Calculated properties

| formula | space group | system | method | remark | result | lab value |
|---|---|---|---|---|---|---|
| Zr6Ni16Ga7 | Fm-3m | - | DFT-r2SCAN | - | plasma energy 2.52 eV; √⟨v_F²⟩ 2.00 ×10⁵ m/s; ρλ 16.8 ×10⁻¹⁶ Ω m² | - |
| zinc selenide (ZnSe) | F-43m | - | DFT-r2SCAN | a coarse k-mesh leaves it low | electronic contribution to the dielectric constant 6.3 | electronic permittivity 5.7 |
| Cu2Cd Laves phase | P63/mmc | - | DFT-r2SCAN | - | ρλ along the worst axis 11.1 ×10⁻¹⁶ Ω m² | - |
| Y2NiAu3Ga4 | P-4m2 | - | DFT-r2SCAN | - | PDOS(E_F) of yttrium 4d orbitals per eV per atom of Y 0.81; PDOS(E_F) of nickel 3d orbitals per eV per atom of Ni 0.88; PDOS(E_F) of gold 5d orbitals per eV per atom of Au 0.11; PDOS(E_F) of gallium 4s orbitals per eV per atom of Ga 0.040; PDOS(E_F) of gallium 4p orbitals per eV per atom of Ga 0.40 | - |
| NbBeSi | Pnma | - | DFT-r2SCAN | - | mean net atomic charge of Nb from Bader analysis 0.85 e; mean net atomic charge of Be from Bader analysis 1.27 e; mean net atomic charge of Si from Bader analysis -2.13 e | - |
| Y2SnN | R-3m | - | r2SCAN+D3(BJ) | - | V/N 20.5 A^3/atom | - |
| K2LaPuO6 | Fm-3m | - | r2SCAN+U | - | energy above hull (E_hull) 13 meV atom⁻¹; crystal density 5.53 g/cm³ | - |
| Mg4AsSe2I | I-4 | - | PET-OMat-S (machine-learned potential) | - | V/N 29.4 A^3/atom | - |
| ZnInVO4F2 | Pna21 | - | DFT-r2SCAN | - | formation energy -2.38 eV/atom | - |
| Hf2IrCo2(100) surface | P4/mbm | 9.9 Å film | DFT-r2SCAN | - | degree of spin polarisation around E_F 2.78 %; largest on-site spin moment 2.047 μB | - |
| Al2Ga2BP5 | R3m | R3m order with 0% unlike pairs | DFT-HSE06 | - | calculated energy band gap 1.59 eV | - |
| monoclinic zirconia | - | O_i defect, in the growth that favours it most | r2SCAN with HSE06 band edges | - | formation energy (E_F = E_g/2) 2.08 eV | - |
| chromium germanium telluride (CrGeTe3) | R-3 | - | r2SCAN with spin–orbit coupling | - | μ₀M_spin 0.25 T | net moment 0.6 μB/atom (roughly, at 2 K, by SQUID magnetometry, on a single crystal) |
| Fe15Rh | Pm-3m | - | DFT-r2SCAN | - | C_abs/V of a small sphere in water (400–700 nm) 15 μm²/μm³; C_abs/V of a small sphere in water (700–1350 nm) 6.1 μm²/μm³ | - |
| titanium monosilicide (TiSi) | P4/mmm | - | DFT (LDA) | - | ⟨v_F⟩ 5.032 10⁵ m/s | - |
| tetragonal Ru2Si3 | P-4c2 | 99Ru Mössbauer spectrum | DFT-r2SCAN | - | mean isomer shift δ with respect to metallic ruthenium -0.35 mm/s | - |
| NiBiSb | Pmn21 | - | DFT-r2SCAN | - | EFG tensor eigenvalue V_zz for Ni 0.53 ×10²¹ V/m²; (V_xx − V_yy)/V_zz at the Ni site 0.27; magnitude of e²qQ/h at the Ni site 2.06 MHz; position of the highest-frequency peak in the nickel NQR spectrum 1.04 MHz; EFG tensor eigenvalue V_zz for Bi 23.0 ×10²¹ V/m²; (V_xx − V_yy)/V_zz at the Bi site 0.35 | - |
| monoclinic hafnium oxide | P21/c | O_i–S_O center | PBE0 | S_O–O_i(0) has rearranged away from the named sites | (0/2-) transition level above the valence band 3.57 eV | - |
| Cu3AsSe4(102) surface | I-42m | - | RPBE | - | E_ad of O using RPBE 1.70 eV | - |
| KN3H | P1 | - | DFT-HSE06 | - | calculated energy band gap 4.15 eV | - |
| C7H11NO8Sr | P-1 | - | r2SCAN+rVV10 | - | hole band mass in a direction inclined at 18° to [100] 5.5 m_0; hole effective mass at 15° from [1−10] 16 m_0; m* of holes at 12° from the normal to (001) 27 m_0 | - |
| thulium pentaphosphide (TmP5) | P21/m | - | DFT-r2SCAN | without LO-TO splitting | ω_max(Γ) 509 1/cm | - |
| Ba4SnAs4 | P42/nmc | - | r2SCAN and r2SCAN+rVV10 | - | highest infrared-active longitudinal optical mode frequency 224 1/cm | - |
| Zr3MnRu2 | P4/mmm | - | DFT-r2SCAN | - | plasma energy 3.17 eV; √⟨v_F²⟩ 3.66 ×10⁵ m/s; ρλ 19.6 ×10⁻¹⁶ Ω m²; smallest principal plasma frequency 1.84 eV; ω_p,max 3.66 eV; ρλ product along the best axis 14.5 ×10⁻¹⁶ Ω m² | - |